{"formula": "CaSc2AlO", "sg": "P4/mmm", "xc": "DFT-r2SCAN", "remark": "metallic, and in good metals electrons carry most of the heat", "electron thermal conductivity k_e at 300 K (WF law) [W m⁻¹ K⁻¹]": 23, "Pugh's ductility index (B/G)": 1.38, "v_l [km s⁻¹]": 7.42, "sound velocity v_T (shear mode) [km s⁻¹]": 4.50, "average acoustic velocity [km s⁻¹]": 4.98, "θ_Debye [K]": 562, "κ_min [W m⁻¹ K⁻¹]": 1.3}
{"formula": "Bi4InSe7", "sg": "#164", "xc": "r2SCAN+rVV10", "remark": "metallic, and in good metals electrons carry most of the heat", "PBEsol+SOC carrier thermal conductivity LσT at 300 K [W m⁻¹ K⁻¹]": 0.90, "v_l [km s⁻¹]": 2.64, "sound velocity v_T (shear mode) [km s⁻¹]": 1.37, "average acoustic velocity [km s⁻¹]": 1.54, "θ_Debye [K]": 150, "κ_min [W m⁻¹ K⁻¹]": 0.32}
{"formula": "Rb2Hg7", "sg": "#164", "xc": "DFT-r2SCAN", "remark": "metallic, and in good metals electrons carry most of the heat", "electron thermal conductivity k_e at 300 K (WF law) [W m⁻¹ K⁻¹]": 10, "Pugh's ductility index (B/G)": 3.17, "v_l [km s⁻¹]": 1.61, "sound velocity v_T (shear mode) [km s⁻¹]": 0.76, "average acoustic velocity [km s⁻¹]": 0.86, "θ_Debye [K]": 81, "κ_min [W m⁻¹ K⁻¹]": 0.18}
{"formula": "Mg14ZnIn", "sg": "#123", "xc": "DFT-r2SCAN", "remark": "metallic, and in good metals electrons carry most of the heat", "electron thermal conductivity k_e at 300 K (WF law) [W m⁻¹ K⁻¹]": 120, "Pugh's ductility index (B/G)": 2.11, "v_l [km s⁻¹]": 5.26, "sound velocity v_T (shear mode) [km s⁻¹]": 2.83, "average acoustic velocity [km s⁻¹]": 3.16, "θ_Debye [K]": 337, "κ_min [W m⁻¹ K⁻¹]": 0.78}
{"formula": "Ni3PtSi4", "sg": "#11", "case": "calculated at 300 K", "xc": "DFT-r2SCAN", "remark": "metallic, and in good metals electrons carry most of the heat; the lattice part leaves out scattering by electrons, so may be too high", "electron thermal conductivity k_e at 300 K (WF law) [W m⁻¹ K⁻¹]": 44, "lattice thermal conductivity κ_L [W m⁻¹ K⁻¹]": 5.1, "k_L (no isotope scattering) [W m⁻¹ K⁻¹]": 5.2, "lattice thermal conductivity including grain-boundary scattering (100 nm grains) [W m⁻¹ K⁻¹]": 3.1, "lattice thermal diffusivity α_L [mm²/s]": 1.8, "volumetric heat capacity at constant volume [MJ/(m³ K)]": 2.87, "heat-capacity-weighted anharmonic linewidth-to-frequency ratio in percent": 1.3}
{"formula": "Y2Ni2Si", "sg": "#71", "xc": "DFT-r2SCAN", "remark": "metallic, and in good metals electrons carry most of the heat", "electron thermal conductivity k_e at 300 K (WF law) [W m⁻¹ K⁻¹]": 17, "Pugh's ductility index (B/G)": 2.57, "v_l [km s⁻¹]": 5.13, "sound velocity v_T (shear mode) [km s⁻¹]": 2.59, "average acoustic velocity [km s⁻¹]": 2.91, "θ_Debye [K]": 332, "κ_min [W m⁻¹ K⁻¹]": 0.84}
{"formula": "NbAs", "sg": "#187", "xc": "DFT-r2SCAN", "remark": "metallic, and in good metals electrons carry most of the heat", "electron thermal conductivity k_e at 300 K (WF law) [W m⁻¹ K⁻¹]": 28, "Pugh's ductility index (B/G)": 1.62, "v_l [km s⁻¹]": 6.23, "sound velocity v_T (shear mode) [km s⁻¹]": 3.63, "average acoustic velocity [km s⁻¹]": 4.02, "θ_Debye [K]": 460, "κ_min [W m⁻¹ K⁻¹]": 1.1, "observed": "NbAs (Weyl semimetal phase, I41md): Debye temperature 450 K (single crystal, calorimetric, thermal relaxation calorimetry)"}
{"formula": "Hf4RhAg", "sg": "#123", "xc": "DFT-r2SCAN", "remark": "metallic, and in good metals electrons carry most of the heat", "electron thermal conductivity k_e at 300 K (WF law) [W m⁻¹ K⁻¹]": 34, "Pugh's ductility index (B/G)": 2.26, "v_l [km s⁻¹]": 4.07, "sound velocity v_T (shear mode) [km s⁻¹]": 2.15, "average acoustic velocity [km s⁻¹]": 2.40, "θ_Debye [K]": 265, "κ_min [W m⁻¹ K⁻¹]": 0.64}
{"formula": "Sc2O", "sg": "#141", "xc": "DFT-r2SCAN", "remark": "metallic, and in good metals electrons carry most of the heat", "electron thermal conductivity k_e at 300 K (WF law) [W m⁻¹ K⁻¹]": 14, "Pugh's ductility index (B/G)": 1.61, "v_l [km s⁻¹]": 7.64, "sound velocity v_T (shear mode) [km s⁻¹]": 4.46, "average acoustic velocity [km s⁻¹]": 4.94, "θ_Debye [K]": 590, "κ_min [W m⁻¹ K⁻¹]": 1.5}
{"formula": "Ga2Ti7O6", "sg": "C2/m", "case": "at 300 K", "xc": "DFT-r2SCAN", "remark": "metallic, and in good metals electrons carry most of the heat; the lattice part leaves out scattering by electrons, so may be too high", "electron thermal conductivity k_e at 300 K (WF law) [W m⁻¹ K⁻¹]": 6.8, "grain-interior phonon thermal conductivity parallel to a at 100 nm grain size [W m⁻¹ K⁻¹]": 5.2, "b-axis κ_ph within one 100 nm crystallite [W m⁻¹ K⁻¹]": 9.9, "κ_L ∥ c (within one 100 nm grain) [W m⁻¹ K⁻¹]": 5.7}
{"formula": "RuPtZnAl", "sg": "#216", "xc": "DFT-r2SCAN", "remark": "metallic, and in good metals electrons carry most of the heat", "electron thermal conductivity k_e at 300 K (WF law) [W m⁻¹ K⁻¹]": 210, "Pugh's ductility index (B/G)": 1.97, "v_l [km s⁻¹]": 5.51, "sound velocity v_T (shear mode) [km s⁻¹]": 3.03, "average acoustic velocity [km s⁻¹]": 3.38, "θ_Debye [K]": 422, "κ_min [W m⁻¹ K⁻¹]": 1.1}
{"formula": "Sr2CuZn", "sg": "#160", "xc": "r2SCAN+rVV10", "remark": "metallic, and in good metals electrons carry most of the heat", "κ_e at 300 K (Wiedemann–Franz, r2SCAN) [W m⁻¹ K⁻¹]": 47, "Pugh's ductility index (B/G)": 2.33, "v_l [km s⁻¹]": 3.01, "sound velocity v_T (shear mode) [km s⁻¹]": 1.57, "average acoustic velocity [km s⁻¹]": 1.76, "θ_Debye [K]": 165, "κ_min [W m⁻¹ K⁻¹]": 0.34}
{"formula": "Cu5Ge", "sg": "#155", "xc": "DFT-r2SCAN", "remark": "metallic, and in good metals electrons carry most of the heat", "electron thermal conductivity k_e at 300 K (WF law) [W m⁻¹ K⁻¹]": 80, "Pugh's ductility index (B/G)": 3.40, "v_l [km s⁻¹]": 4.84, "sound velocity v_T (shear mode) [km s⁻¹]": 2.22, "average acoustic velocity [km s⁻¹]": 2.50, "θ_Debye [K]": 326, "κ_min [W m⁻¹ K⁻¹]": 0.98}
{"formula": "ordered Ta0.5Nb0.5Pt", "sg": "#65", "xc": "DFT-r2SCAN", "remark": "metallic, and in good metals electrons carry most of the heat", "electron thermal conductivity k_e at 300 K (WF law) [W m⁻¹ K⁻¹]": 73, "Pugh's ductility index (B/G)": 2.04, "v_l [km s⁻¹]": 5.00, "sound velocity v_T (shear mode) [km s⁻¹]": 2.72, "average acoustic velocity [km s⁻¹]": 3.04, "θ_Debye [K]": 358, "κ_min [W m⁻¹ K⁻¹]": 0.91}
{"formula": "NbIrGa", "sg": "#189", "xc": "DFT-r2SCAN", "remark": "metallic, and in good metals electrons carry most of the heat", "electron thermal conductivity k_e at 300 K (WF law) [W m⁻¹ K⁻¹]": 13, "Pugh's ductility index (B/G)": 2.19, "v_l [km s⁻¹]": 5.38, "sound velocity v_T (shear mode) [km s⁻¹]": 2.87, "average acoustic velocity [km s⁻¹]": 3.20, "θ_Debye [K]": 383, "κ_min [W m⁻¹ K⁻¹]": 1.0}
{"formula": "NiAs-type AlP", "sg": "P63/mmc", "case": "at 300 K", "xc": "DFT-r2SCAN", "remark": "metallic, and in good metals electrons carry most of the heat; the lattice part leaves out scattering by electrons, so may be too high", "electron thermal conductivity k_e at 300 K (WF law) [W m⁻¹ K⁻¹]": 21, "grain-interior phonon thermal conductivity parallel to a at 100 nm grain size [W m⁻¹ K⁻¹]": 5.6, "b-axis κ_ph within one 100 nm crystallite [W m⁻¹ K⁻¹]": 5.6, "κ_L ∥ c (within one 100 nm grain) [W m⁻¹ K⁻¹]": 7.8}
{"formula": "Zr4Zn3In", "sg": "#123", "xc": "DFT-r2SCAN", "remark": "metallic, and in good metals electrons carry most of the heat", "electron thermal conductivity k_e at 300 K (WF law) [W m⁻¹ K⁻¹]": 19, "Pugh's ductility index (B/G)": 2.90, "v_l [km s⁻¹]": 4.68, "sound velocity v_T (shear mode) [km s⁻¹]": 2.27, "average acoustic velocity [km s⁻¹]": 2.56, "θ_Debye [K]": 284, "κ_min [W m⁻¹ K⁻¹]": 0.71}
{"formula": "PdPt2Zn3", "sg": "#123", "xc": "DFT-r2SCAN", "remark": "metallic, and in good metals electrons carry most of the heat", "electron thermal conductivity k_e at 300 K (WF law) [W m⁻¹ K⁻¹]": 210, "Pugh's ductility index (B/G)": 2.66, "v_l [km s⁻¹]": 4.52, "sound velocity v_T (shear mode) [km s⁻¹]": 2.26, "average acoustic velocity [km s⁻¹]": 2.53, "θ_Debye [K]": 313, "κ_min [W m⁻¹ K⁻¹]": 0.86}
{"formula": "MgZrRhIr", "sg": "#216", "xc": "DFT-r2SCAN", "remark": "metallic, and in good metals electrons carry most of the heat", "electron thermal conductivity k_e at 300 K (WF law) [W m⁻¹ K⁻¹]": 78, "Pugh's ductility index (B/G)": 2.17, "v_l [km s⁻¹]": 5.23, "sound velocity v_T (shear mode) [km s⁻¹]": 2.80, "average acoustic velocity [km s⁻¹]": 3.12, "θ_Debye [K]": 367, "κ_min [W m⁻¹ K⁻¹]": 0.94}
{"formula": "Hf4CuZn", "sg": "#123", "xc": "DFT-r2SCAN", "remark": "metallic, and in good metals electrons carry most of the heat", "electron thermal conductivity k_e at 300 K (WF law) [W m⁻¹ K⁻¹]": 17, "Pugh's ductility index (B/G)": 1.98, "v_l [km s⁻¹]": 4.10, "sound velocity v_T (shear mode) [km s⁻¹]": 2.25, "average acoustic velocity [km s⁻¹]": 2.51, "θ_Debye [K]": 280, "κ_min [W m⁻¹ K⁻¹]": 0.67}
{"formula": "Y2PdSi", "sg": "#38", "xc": "DFT-r2SCAN", "remark": "metallic, and in good metals electrons carry most of the heat", "electron thermal conductivity k_e at 300 K (WF law) [W m⁻¹ K⁻¹]": 15, "Pugh's ductility index (B/G)": 2.20, "v_l [km s⁻¹]": 4.91, "sound velocity v_T (shear mode) [km s⁻¹]": 2.61, "average acoustic velocity [km s⁻¹]": 2.92, "θ_Debye [K]": 308, "κ_min [W m⁻¹ K⁻¹]": 0.71}
{"formula": "β-MoNi4", "xc": "DFT-r2SCAN", "remark": "metallic, and in good metals electrons carry most of the heat", "electron thermal conductivity k_e at 300 K (WF law) [W m⁻¹ K⁻¹]": 22, "Pugh's ductility index (B/G)": 2.56, "v_l [km s⁻¹]": 6.25, "sound velocity v_T (shear mode) [km s⁻¹]": 3.17, "average acoustic velocity [km s⁻¹]": 3.55, "θ_Debye [K]": 471, "κ_min [W m⁻¹ K⁻¹]": 1.4}
{"formula": "LaNi4Ga", "sg": "#65", "xc": "DFT-r2SCAN", "remark": "metallic, and in good metals electrons carry most of the heat", "electron thermal conductivity k_e at 300 K (WF law) [W m⁻¹ K⁻¹]": 38, "Pugh's ductility index (B/G)": 2.36, "v_l [km s⁻¹]": 5.08, "sound velocity v_T (shear mode) [km s⁻¹]": 2.64, "average acoustic velocity [km s⁻¹]": 2.96, "θ_Debye [K]": 360, "κ_min [W m⁻¹ K⁻¹]": 0.97}
{"formula": "Y2GaP", "sg": "#63", "xc": "DFT-r2SCAN", "remark": "metallic, and in good metals electrons carry most of the heat", "electron thermal conductivity k_e at 300 K (WF law) [W m⁻¹ K⁻¹]": 19, "Pugh's ductility index (B/G)": 1.56, "v_l [km s⁻¹]": 5.46, "sound velocity v_T (shear mode) [km s⁻¹]": 3.21, "average acoustic velocity [km s⁻¹]": 3.56, "θ_Debye [K]": 370, "κ_min [W m⁻¹ K⁻¹]": 0.80}